DFT results

Within HSE, Cs2KGdCl6 (Fm-3m) is found to have a theoretical smallest valence-to-conduction band separation at the same k-point of 6.47 eV. Within HSE, spinel Sc2MgSe4 (Fd-3m, No. 227) is found to have a theoretical smallest valence-to-conduction band separation at the same k-point of 2.03 eV. In experiments on Sc2MgSe4 (Fd-3m), the band gap is 2.3 eV (powder, optical absorption).